Computed values

With HSE06, we obtain for monoclinic TlSbF4 (P21/m, no. 11) a total magnetic moment per atom of 0.00 μB per atom.
Calculations on tetragonal FeSO4 (P42/mmc, no. 131) with r²SCAN+U yield a total magnetic moment per atom of 0.00 μB per atom.
With r2SCAN, we obtain for tetragonal MnCN2 (I-42d, no. 122) an average volume per atom of 13.8 Å³/atom.
With HSE06, we obtain for rhombohedral BaCa(CO3)2 (R-3m, no. 166) a theoretical bandgap energy of 5.92 eV.
Calculations on RbCrTi3O8 (P1) with r²SCAN+rVV10 yield a density of 3.76 g/cm3, an energy relative to competing phases of 38 meV atom⁻¹ and a cohesive energy of 6.29 eV atom⁻¹.
With PBEsol, we obtain for InAlP2 (R3m) (on the lattice of GaAlP2) a static dielectric constant ε_0 of 11.1.
With r²SCAN+rVV10, we obtain for orthorhombic Ba2OI2 (Ibam, no. 72) an average volume per atom of 35.4 Å³/atom.
With r2SCAN, we obtain for triclinic RbNbO3 a density of 4.30 g/cm3 and a cohesive energy of 5.87 eV atom⁻¹.
With PBE, we obtain for Li8MgGe (R-3m) (no spin) a density of 1.43 g/cm3, a cohesive energy of 1.96 eV atom⁻¹ and a D(E_F) of 0.30 per eV per atom.
With r2SCAN, we obtain for Li3Mn2Sn2 (P4mm) an average volume per atom of 19.7 Å³/atom.
With r²SCAN+U, we obtain for orthorhombic Cs2FeO(PO4) (Pmn21, no. 31) a largest atomic magnetic moment of 3.67 Bohr magnetons, a net magnetization of 0.00 T and a lowest energy among non-FM spin configurations, referenced to FM of -222 meV per magnetic atom.
With WC, we obtain for trigonal In2Cu (P-3m1, no. 164) an average volume per atom of 20.3 Å³/atom.
Calculations on monoclinic LiFeS2 (Cm, no. 8) with HSE06 yield a theoretical min. direct gap of 2.09 eV.
Calculations on ZrSb2 (P4/nmm) (no spin) with r2SCAN yield a ΔE_f of -0.57 eV atom⁻¹.
With r2SCAN, we obtain for cubic PdSn4 (Im-3m, no. 229) a total magnetic moment per atom of 0.00 μB per atom.
With r2SCAN, we obtain for tetragonal Li3OsO4 (I4/mmm, no. 139) a theoretical min. direct gap of 0.06 eV.
Calculations on LaGa2 (P6/mmm) with isotropic Eliashberg theory in r²SCAN yield a r2SCAN-based critical temperature within the isotropic Migdal–Eliashberg formalism of 2.6 K.
Calculations on rhombohedral Ni3InSnS2 (R-3m, no. 166) (pair: In Sn) with PET-OMATPES, in a cluster expansion on structures that the potential relaxed and DFT didn't yield an order–disorder temperature T_OD from a cluster expansion (CE) of ML-potential energies of 286 K, a complete disordering temperature (MLIP-based cluster expansion) of 2041 K, an antisite fraction at 1000 K from an MLIP-based cluster expansion of 39.9 % and an E_ord (MLIP-CE) of 5 meV atom⁻¹.
Calculations on orthorhombic In (Cmce, no. 64) with PET-OMAD-S (machine-learned potential) yield a G_VRH of 13.36 GPa, a Young's modulus E in the Hill approximation of 36.01 GPa, a max. Γ phonon freq. (computed cell) of 163.4 cm⁻¹, a polycrystalline Poisson's ratio ν (Hill average) of 0.348, an aggregate compressional wave velocity V_P of 2.905 km/s and a transverse acoustic velocity v_T in polycrystalline form of 1.404 km/s. In the lab, In (A6 (tetragonal), I4/mmm) shows a transverse speed of sound of 710 m/s, or 0.71 km/s. In the lab, In (A6, I4/mmm) shows a shear modulus of 3.68 GPa. In the lab, In (I4/mmm) shows a longitudinal speed of sound of 2.56 km/s (polycrystal, 293 K). In the lab, In (face-centred tetragonal, I4/mmm) shows a Young's modulus of 11 GPa. In the lab, In (tetragonal, I4/mmm) shows a Poisson's ratio of 0.45.
With PBEsol with the coupling to phonons, we obtain for cubic Rh3Sn (Pm-3m, no. 221) an electronic specific heat coefficient γ of 16.93 mJ/(mol K²).
Calculations on monoclinic Na2PbTiO4 (Pc, no. 7) (no spin) with r2SCAN yield an average volume per atom of 16.1 Å³/atom.
Calculations on aktashite (Cu6Hg3As4S12) (+1% uniaxial strain along [0001]) with PBE yield a strain energy of 0.450 meV atom⁻¹ and a uniaxial stress (tension positive) of 0.752 GPa.
With r2SCAN, we obtain for tetragonal RbCu4S3 (P4/mmm, no. 123) an average volume per atom of 17.9 Å³/atom.
Calculations on an interstitial hydrogen atom in CaGeO3 perovskite (Pnma, no. 62) with r2SCAN yield a binding energy of a single interstitial H atom of -2.09 eV, a change in cell volume induced by one extra hydrogen atom of 13.4 Å³ and a change in total magnetization of the cell upon insertion of one H atom of 0.00 Bohr magnetons.
Calculations on hexagonal Hf2RuC (P63/mmc, no. 194) with MACE-MPA-0 (machine-learned potential) (remark: without LO-TO splitting) yield an ω_max(Γ) of 457 cm⁻¹.
With PBE, we obtain for trigonal LaTiO3 (P-3m1, no. 164) (at 10 GPa) a volume strain ε_V of -7.487 %.
With r²SCAN+D4, we obtain for Ho3O4Cl (R-3m) a ΔE_f of -3.79 eV atom⁻¹.
With r2SCAN, we obtain for cubic SrCa3Bi4 (Pm-3m, no. 221) a transparency bandwidth above the lowest plasmon energy of 0.00 eV, a width of the hyperbolic energy window of 0.00 eV, a C* value in CIELAB colour space of 45, a lightness index L* of 60, an a* (CIE 1976 L*a*b*) of 41 and a yellowness (b*) of 19.
With PBE+D4, we obtain for cubic BAs (F-43m) an average volume per atom of 13.5 Å³/atom. As measured, it has a volume of 13.63 Å³/atom (diffraction).
Calculations on antiperovskite Ca3PN (Pnma, no. 62) (temperature: 300) with self-consistent phonons (a learned potential corrected by r²SCAN, on DFT's structure as the potential relaxed it when warm) yield a static ω_min in the supercell (SCPH, r2SCAN-corrected ML potential, T = 300 K) of 57 cm⁻¹, a SCPH static frequency of the lowest cell-doubling phonon at 300 K with an r2SCAN-corrected MLIP of 57 cm⁻¹, a lowest static optical phonon frequency at Γ (SCPH, r²SCAN-corrected potential, 300 K) of 67 cm⁻¹, a SCPH anharmonicity parameter σ at T = 300 K with an interatomic potential corrected to the r2SCAN level of 0.22, a mean atomic volume at 300 K by SCPH with an r²SCAN-corrected machine-learned force field of 21.09 Å³/atom and a vibrational free energy at 300 K from SCPH with an r2SCAN-corrected potential of 2.7 meV atom⁻¹. Measurements on Ca3PN (Pm-3m) find a volume of 21.16 Å³/atom (diffraction).
Calculations on monoclinic CdV2O6 (C2/m, no. 12) with SCAN (remark: doubtful: it includes the strain energy of another functional's geometry) yield a ΔE_f of -2.31 eV atom⁻¹.
Calculations on monoclinic Cs3YH6 (P21/c, no. 14) with PBE yield a theoretical min. direct gap of 2.64 eV.